Calculated properties

DFT (r2SCAN) gives Rb3Nb(O2)4 (I-42m) a vibrational Helmholtz energy A$_{vib}$ at 50 K of 57 meV per atom, a vibrational Helmholtz energy A$_{vib}$ at 100 K of 53 meV per atom, a vibrational Helmholtz energy A$_{vib}$ at 200 K of 36 meV per atom, a vibrational Helmholtz energy A$_{vib}$ at 298 K of 11 meV per atom, a vibrational Helmholtz energy A$_{vib}$ at 600 K of -103 meV per atom and a vibrational Helmholtz energy A$_{vib}$ at 1000 K of -310 meV per atom. r2SCAN+rVV10 predicts that C$_{13}$H$_{12}$N$_2$O (P$\bar{1}$) has a m$_e$* (16° from [111]) of 3.1 mₑ, an effective mass of conduction electrons along a direction inclined 24° to the reciprocal lattice vector a* of 5.0 mₑ and a m$_e$* (16° from [1$\bar{1}$1]) of 8.2 mₑ. LAK predicts that NbRh3 (Pm-3m) has a unit-cell parameter a of 3.924 Å. In experiments on NbRh3 (Pm-3m), a = 3.857 Å (diffraction). DFT (r2SCAN) gives InSb (Cmcm) ((010) biaxial strain, ε = +1%) a cell volume per atom of 29 Å^3/atom. In experiments on unstrained InSb (F-43m), the volume is 33.98 Å³/atom (diffraction). r2SCAN+U gives Sr$_2$PuHfO$_6$ (C2/m) a calculated smallest direct gap of 1.95 eV and a calculated band gap with SOC of 1.86 eV. DFT (r2SCAN) predicts that half-Heusler TaCoSb has a cell volume per atom of 17 Å^3/atom. DFT (r2SCAN) predicts that Ca2InAlS5 (Cmc21) has a calculated smallest direct gap of 2.66 eV. DFT (r2SCAN) gives Hf$_6$NiRu$_5$ (Immm) an EFG V$_{zz}$ (Ni) of -1.48 ×10²¹ V/m², an asymmetry parameter of the electric field gradient at Ni of 0.08, a magnitude of the Ni quadrupole coupling constant of 5.79 MHz and a highest pure quadrupole resonance frequency of nickel of 2.90 MHz. DFT (r2SCAN) predicts that Zr$_4$AgAuC$_2$ (Amm2) has a g(E$_F$) of 0.62 per eV per atom. DFT (r2SCAN) gives GdRhZn (Pnma) a ΔE$_f$ of -0.7 eV atom⁻¹. r2SCAN+rVV10 predicts that ordered Bi$_2$Te$_{2.5}$S$_{0.5}$ (Cm) (at T = 300 K) has a phonon thermal conductivity (κ$_{ph}$) of 1.1 W m⁻¹ K⁻¹, a k$_L$ (no isotope scattering) of 1.1 W m⁻¹ K⁻¹, a lattice thermal conductivity at a crystallite size of 100 nm of 0.77 W m⁻¹ K⁻¹, a lattice contribution to the thermal diffusivity of 0.88 mm²/s, a volumetric heat capacity at constant volume of 1.21 MJ/(m³ K) and a specific-heat-weighted anharmonic phonon linewidth in percent of frequency of 3.5. GAM predicts that Sr$_3$LaAg$_4$ (R$\bar{3}$m) (remark: doubtful: it includes the strain energy of another functional's geometry) has a ΔE$_f$ of -0.1 eV atom⁻¹. DFT-PBEsol predicts that Zr$_2$Si$_2$TeSe (P4mm) (+2% biaxial (110) strain at constant perpendicular cell length) has a DOS within ~0.2 eV of E$_F$ of 0.111 states/eV per atom, a total energy per atom referenced to zero strain of 10.10 meV per atom and a mean in-plane normal stress in the tension-positive convention of 3.837 GPa. r2SCAN+rVV10 predicts that La$_6$PtSb$_2$ (P$\bar{6}$2m) has an EFG V$_{zz}$ (Sb) of 0.94 ×10²¹ V/m², a magnitude of the Sb quadrupole coupling constant of 12.4 MHz and a highest pure quadrupole resonance frequency of antimony of 3.46 MHz. rev-vdW-DF2 predicts that SbSe2 (C2/m) has a cell volume per atom of 27 Å^3/atom. DFT (r2SCAN) gives Sc4TiTa3N8 (R-3m) a CIELAB lightness L* of 90, an a* value of -4, a color parameter b* of 22 and a CIELAB chroma C* of 22. DFT (r2SCAN) predicts that CrPd$_3$Pt$_4$ (I4/mmm) has a resistivity–mean free path product along the worst axis of 10.5 ×10⁻¹⁶ Ω m² and a spin polarization of the current of 14 %. hybrid DFT (HSE06) gives the (11$\bar{2}$0) facet of CaPdAgZn (R3m) (8.8-Å-thick slab) a calculated energy gap of 0.0 eV. DFT (r2SCAN) predicts that Cr$_2$AlC MAX phase has an ω$_{max}$ of 703 cm⁻¹, an average phonon frequency of 360 cm⁻¹, a Debye temperature Θ$_D$ based on the mean phonon frequency ⟨ω⟩ of 690 K, a largest gap in the phonon spectrum of 180 cm⁻¹, an energy of zero-point lattice vibrations of 66.9 meV per atom and a c$_V$(298 K) of 0.538 J/g·K. When it is measured, the Debye temperature is 648 K (211 MAX phase, calorimetric). r2SCAN+SOC gives Cu$_2$SnS$_3$ (Cmc2$_1$) (remark: The undoped crystal's own electrons and holes change the coefficient by 10 μV/K or more up to 10¹⁹ per cm³ at 300 K, up to 10²⁰ at 600 K and up to 10²⁰ at 900 K, and the second set's often at heavier doping and lower temperature too. Those values, of which some even have their sign reversed, hang on the gap, and on giving electrons and holes the same relaxation time. r2SCAN usually makes a gap too narrow. HSE06 gives these bands a gap of 0.70 eV) an undoped conductivity σ along lattice vector a divided by scattering time τ at 300 K of 0.33 ×10¹⁸ per Ω m s, an undoped conductivity σ along lattice vector a divided by scattering time τ at 600 K of 1.2 ×10¹⁸ per Ω m s, an undoped conductivity σ along lattice vector a divided by scattering time τ at 900 K of 2.3 ×10¹⁸ per Ω m s, a conductivity-to-relaxation-time ratio (undoped, b direction, 300 K) of 0.55 ×10¹⁸ per Ω m s, a conductivity-to-relaxation-time ratio (undoped, b direction, 600 K) of 1.7 ×10¹⁸ per Ω m s and a conductivity-to-relaxation-time ratio (undoped, b direction, 900 K) of 3.2 ×10¹⁸ per Ω m s. DFT (r2SCAN) predicts that Ni3MnSe4 (P-43m) has a minimum Ni–Se interatomic distance of 2.34 Å and a minimum Mn–Se interatomic distance of 2.38 Å. DFT (r2SCAN) gives the (100) facet of Mo$_2$N (Pbcn) (terminated by 2 Mo, with N beneath and, on the other side, N-terminated, with 2 Mo beneath) an average surface energy of 2.47 J/m^2 and an average of the principal surface stresses (mean of both faces, tension positive) of 1.4 N/m. r2SCAN+rVV10 predicts that IrMoSb$_4$C$_6$O$_6$F$_{26}$ (P1) has a mass density of 3.72 g/cm^3, a decomposition energy ΔE$_d$ (compound minus competing phases) of 164 meV per atom and an E$_{coh}$ of 4.45 eV atom⁻¹. r2SCAN+U gives BiMn3O8 (P4332) a magnetic moment of 0.7 μ_B/atom. DFT-PBEsol gives YC (Cmcm) (with the lattice vectors of YB) a DOS within ~0.2 eV of E$_F$ of 0.498 states/eV per atom and an average Fermi velocity of 4.562 10⁵ m/s. PBEsol+SOC predicts that SrCuMnGe$_2$ (I$\bar{4}$m2) has a calculated energy gap of 0.0 eV. DFT-PBEsol predicts that Y2Pd5Si2 (P4/mmm) has a min. optical phonon freq. at Γ (imag. as negative) of 89.77 cm⁻¹. r2SCAN+U gives NaNiAsO$_4$ (R$\bar{3}$) a calculated smallest direct gap of 3.68 eV. DFT (r2SCAN) gives Heusler Ni$_2$TiGa a g(E$_F$) of 0.84 per eV per atom. r2SCAN+rVV10 predicts that Ca$_5$Mg$_3$Cl$_{16}$ (Cm) has an E$_{hull}$ of 34 meV per atom, an E$_{coh}$ of 4.12 eV atom⁻¹ and a mass density of 2.23 g/cm^3. PET-OMat-S (machine-learned potential) predicts that CoZn$_3$ (I4/mmm) has a cell volume per atom of 13 Å^3/atom. DFT-PBEsol predicts that CuAgHgSiSeTe$_3$ (P1) has a cell volume per atom of 27 Å^3/atom.